First-principles data

According to r²SCAN, SrMg4In15 [P4/mmm] has an unscreened Drude plasma energy of 6.75 eV, a minimum unscreened plasma energy over polarizations of 5.85 eV, a lowest plasmon energy ħω_pl of 11.29 eV, a Q_LSP (−ε′/ε″) at 633 nm of 2.4, a solar absorptance α_s (opaque) of 12 % and a fraction of daylight transmitted by a 10-nm-thick film of 17 %.
According to r2SCAN+U, Ba2FeNbO6 [P63/mmc, hexagonal] (for T = 300 K) has an intragranular κ_lat along the a axis (grain size 100 nm) of 2.5 W m-1 K-1, a b-axis κ_ph within one 100 nm crystallite of 2.5 W m-1 K-1 and a lattice thermal conductivity κ_L of an individual 100 nm crystallite along the c axis of 2.1 W m-1 K-1.
According to r2SCAN+rVV10, amorphous As45Ge15Se40 (remark: a learned potential made the glass) has a volumetric mass density of 4.464 g/cm^3, a Young's modulus (Y) of 21.493 GPa, a ⟨CN⟩ of 2.757, a mean bond length ⟨d⟩ of 2.440 Å and a formation energy per atom of -0.041 eV per atom.
At the r2SCAN+D3(BJ) level, Al2SSe2 [C2/m] shows a mean atomic volume of 22.5 Å^3/atom.
At the rVV10 level, H2O4S [C2/c, monoclinic] (external pressure of 6 GPa) shows a minimum optical phonon frequency ω_min at the Γ point (imaginary modes negative) of 41.25 cm^-1.
According to r2SCAN shifted to the HSE06 gap, Al3Ca3O14SbSi2 [P321, trigonal] has an ordinary index n_o at 589 nm (E ⊥ c) of 1.70 and a n (E ∥ c, λ = 589 nm) of 1.71.
According to r²SCAN, Ba2CaMg16 [R3m] has a principal EFG component V_zz at the Ca site of 1.76 ×10²¹ V/m², an asymmetry parameter of the electric field gradient at Ca of 0.00, a modulus of the calcium nuclear quadrupole coupling e²Qq/h of 1.74 MHz and a highest-frequency Ca NQR line of 0.373 MHz.
At the r2SCAN+rVV10 level, Cmcm YGe(010) on Pa-3 PdSb2(100) shows a work of separation W_sep of 1.61 J m-2, a shortest distance across the interface of 2.99 Å and a Φ(YGe) − Φ(PdSb2) of -1.99 eV.
According to r²SCAN, KCuMnSe2S [Cmcm] has an electronic DOS at the Fermi energy of 0.34 per eV per atom.
At the r²SCAN level, RhY3Zn [Fmmm, orthorhombic] shows a plasma frequency of 2.42 eV, a Fermi velocity v_F (rms) of 3.30 ×10⁵ m/s, a bulk resistivity × electron mean free path of 29.2 ×10⁻¹⁶ Ω m², a lowest Drude plasma frequency of 2.10 eV, a largest principal plasma frequency of 2.94 eV and a product of bulk resistivity and mean free path (ρ_0λ) along the optimal axis of 19.9 ×10⁻¹⁶ Ω m².
According to r²SCAN, alpha-quartz GeO2 [P3121, trigonal] (+0.8% [1-100] uniaxial strain) has an average strain perpendicular to the loading direction of -0.194 %.
At the r2SCAN+D4 level, Lu2O2Te [P-3m1, trigonal] shows a mean atomic volume of 17.7 Å^3/atom.
According to r2SCAN+rVV10, antiperovskite Sr3SnO [Pm-3m] has a magnetic moment of 0.00 μB/atom.
According to r²SCAN, GaLiTe2 [I4/mcm, tetragonal] has a mean atomic volume of 27.2 Å^3/atom.
According to HSE, Cl8H2PaRb [P-1, triclinic] has a calculated direct band gap of 4.30 eV, a calculated band-gap energy (incl. SOC) of 4.12 eV and a calculated smallest direct gap including spin–orbit coupling (SOC) of 4.12 eV.
According to r²SCAN, Ca2H4Pt [I4/mmm, tetragonal] has a minimum optical phonon frequency ω_min at the Γ point (imaginary modes negative) of 119.7 cm^-1.
According to r²SCAN, Dy4Co3Ga16 [P4/mmm] has a mean Bader charge on dysprosium atoms of 1.41 e, a mean Bader charge on cobalt atoms of -0.54 e and a mean Bader charge on gallium atoms of -0.25 e.
At the r²SCAN level, spodiosite-type Ca2ClO4P shows a mean atomic volume of 14.5 Å^3/atom. Experiment gives Ca2ClO4P (Pbcm) a volume of 14.60 Å³/atom (diffraction).
At the dielectric-dependent PBE0 level, the a-Si0.8B0.2O1.9/Si interface (remark: a learned potential made the glass; this method failed its lab check) shows a calculated band gap of the dielectric of 10.119 eV.
According to HSE06 + SOC, AsBiSe2Te [R3m, rhombohedral] has a 300 K thermoelectric power (TEP) without doping of -219 μV/K, a 600 K thermoelectric power (TEP) without doping of -105 μV/K and a 900 K thermoelectric power (TEP) without doping of -66 μV/K.
According to r²SCAN, the Se(3d) photoemission peak of Pd4Se [P-421c, tetragonal] (reference: 2H-NbSe2, in space group 194) has an electron binding energy with the Fermi level taken as zero of 55.36 eV, a core-level shift (CLS) of 2.26 eV, an initial-state term of the binding energy shift ΔE_B of 2.42 eV and a core-level shift due to final-state effects of -0.16 eV.
According to r2SCAN+rVV10, TlGe2Te3 [P-31m] has a G of 14 GPa and a Young's modulus (Y) of 36 GPa.
According to r2SCAN+rVV10, C6H7N3O [C2/c, monoclinic] has a m_e* (DOS) of 3.6 m0, a 300 K effective density of conduction-band states N_C of 1.7e+20 cm^-3, an energy separation to the next conduction band of 0.00 eV, an effective mass of a hole (m*_h) of 6.5 m0, a valence-band density-of-states effective mass of 7.1 m0 and a valence band effective density of states N_v at 300 K of 4.7e+20 cm^-3.
According to r2SCAN+U shifted to the HSE06 gap, CaO7Si2V [C2, monoclinic] has a refractive index (589 nm, 40° from c) of 1.86, a refractive index at 589 nm for light polarized along b of 1.89 and an index of refraction at 30° to the a-axis for a wavelength of 589 nm of 2.01.